Compound  Space group  System  Theory  Volume per atom [Å³ per atom]  experimental value
MoWSi4  P4/nmm, No. 129  -1% equibiaxial strain in (001)  DFT (PBEsol)  13  -
AlB2-type TiB2  P6/mmm  -  DFT (LDA)  8  volume 8.59 Å³/atom (diffraction)